ZrNiGe (P63mc) / GGA-PBE / density: 7.37 g/cm³ / cohesive energy: 5.66 eV/atom / states at Fermi level: 0.03 per eV per atom
CaB2S4 (I-4) / r2SCAN meta-GGA / electronic permittivity by r2SCAN: 5.34
Sc2Zr3Sb4 (P6_3/mcm) / r2SCAN meta-GGA / volume: 22 Å³/atom
cubic perovskite KTaO3 / r2SCAN meta-GGA (remark: without LO-TO splitting) / highest zone-center phonon: 530 cm-1 [expt.: highest zone-centre phonon 543 cm⁻¹ (powder, 300 K, infrared reflectivity)]